PdAuF6 (P-1) (at 300 K) was studied in r2SCAN+rVV10, where its median heat-carrier speed in the least thermally conductive direction equals 1.3 km/s and its median lifetime of heat-carrying phonons along the direction of lowest thermal conductivity equals 5.3 ps.
a Ca2ZrO4(111) slab (Pbam) (2 O termination above CaO, from the bulk band edges) was studied in HSE, where its surface EA equals 0.53 eV.
Within r2SCAN, from the optical spectrum, Pt7Sb (Fm-3m) is found to have an ω_p,intra of 3.75 eV.
Y6Pt2Te3Se (C2/m) was studied in r2SCAN+rVV10, where its maximum ρλ over the transport axes equals 45.6 ×10⁻¹⁶ Ω m².
Experimentally, Ag2ZnSiS4 (Pc) has an optical gap of 3.28 eV (at an unstated temperature, by diffuse reflectance spectroscopy). wurtz-kesterite Ag2ZnSiS4 was studied in GW (G0W0@r2SCAN), where its calculated E_g equals 3.10 eV.
Within CHGNet 0.3.0 (machine-learned potential), N-Nb2O5 (C2/m) (-2% biaxial strain in the (001) plane) is found to have a total energy per atom referenced to zero strain of 11.82 meV atom⁻¹ and an average in-plane stress (σ_xx + σ_yy)/2 (tensile > 0) of -6.411 GPa.
Ca2CdP2 (Cmc21) (at 600 K) was studied in r²SCAN, where its frequency below which phonons contribute 50% of κ_L in 100 nm grains equals 52 1/cm and its frequency below which phonons contribute 90% of κ_L in 100 nm grains equals 176 1/cm.
a LiCdInSe3(010) slab (Cm) (10.5 Å film) was studied in HSE, where its calculated E_g equals 2.54 eV.
Within r2SCAN+rVV10, GaNH2 (P3m1) is found to have a mean Bader charge on gallium atoms of 1.53 e, a mean Bader charge on nitrogen atoms of -1.49 e and a mean Bader charge on hydrogen atoms of -0.02 e.
Within r²SCAN, Ba2AgZn2 (Amm2) is found to have an elastic stiffness C11 of 36.4 GPa, an elastic stiffness C12 of 19.4 GPa, an elastic stiffness C13 of 19.5 GPa, an elastic stiffness C22 of 49.2 GPa, an elastic stiffness C23 of 17.9 GPa and an elastic stiffness C33 of 26.5 GPa.
Li4GeS4 (Pnma) was studied in vdW-DF-cx, where its ΔE_f equals -1.10 eV/atom.
The C_O defect in Sc6WO12 (R-3) (site 18f at 0.02 0.18 0.88, in the growth that favours it most) was studied in r2SCAN with HSE06 band edges (remark: further charges may be stable), where its formation energy at the VBM for charge state -2 equals 10.23 eV.
AlSe (C2/m) was studied in r2SCAN+rVV10, where its energy above the ground-state hull equals 71 meV atom⁻¹, its cohesive energy per atom equals 3.98 eV/atom and its crystallographic density D_x equals 3.36 g/cm3.
Within r²SCAN, Fe4Co8Al3Si (R-3m) is found to have a shortest Co–Si bond length of 2.38 angstrom, a shortest Fe–Co bond length of 2.40 angstrom and a shortest Co–Al bond length of 2.44 angstrom.
Within r²SCAN, a NbPdSi(112) slab (Pnma) is found to have a WF of 4.70 eV.
Within r2SCAN+rVV10, Fr2SnP2 (Ibam) is found to have an energy above the ground-state hull of 10 meV atom⁻¹, a crystallographic density D_x of 5.47 g/cm3 and a ΔE_f with SOC of -0.481 eV/atom.